| Element | First ionization energy (eV) |
|---|---|
| rubidium | 4.18 |
| strontium | 5.69 |
| yttrium | 6.22 |
| zirconium | 6.63 |
| niobium | 6.76 |
| molybdenum | 7.09 |
| technetium | 7.12 |
| ruthenium | 7.36 |
| rhodium | 7.46 |
| palladium | 8.34 |